## tetragonal BaZrN2 (space group I-42d)
SOGGA results
volume per atom: 18.7 Å³ per atom

## rhombohedral Na2Mn3Cl8 (space group R-3m), parallel spins
optB86b-vdW+U results
volume per atom: 23.9 Å³ per atom
lab value: Na2Mn3Cl8 (R-3m): volume = 24.19 Å³/atom (diffraction)

## orthorhombic ordered In0.5Ga0.5As (space group Cmmm)
PBEsol results
volume per atom: 26.8 Å³ per atom

## orthorhombic Pt2CuZn (space group Pmmm)
TM results
volume per atom: 13.6 Å³ per atom

## monoclinic NiZr2S4 (space group C2/m)
r2SCAN results
volume per atom: 18.4 Å³ per atom

## rhombohedral Ba2CePoO6 (space group R-3)
r2SCAN results
volume per atom: 17.1 Å³ per atom

## trigonal GaPHCl (space group P-3m1)
HSE06+D3 results
volume per atom: 20.2 Å³ per atom

## monoclinic iridium pernitride (space group P21/c), uniaxially strained by -1.2% along [010]
r2SCAN results
volume per atom: 9.1 Å³ per atom

## tetragonal ZnBeTe2 (space group P-4m2)
r2SCAN results
volume per atom: 25.6 Å³ per atom

## Hf2CS (space group R-3m)
SevenNet-l3i5 (machine-learned potential) results
volume per atom: 15.0 Å³ per atom

## orthorhombic La2NpS5 (space group Pnma)
r2SCAN results
volume per atom: 23.6 Å³ per atom

## tetragonal Ti2Ag (space group I4/mmm)
AM05 results
volume per atom: 16.6 Å³ per atom